We ran rev-vdW-DF2 on trigonal H$_8$TiN$_2$F$_6$ (P$\bar{3}$m1, no. 164) (under 3 GPa) and found that its atomic volume is 7.7 Å3/atom. When H8TiN2F6 (P-3m1) at ambient pressure is measured, the volume is 8.39 Å³/atom (diffraction).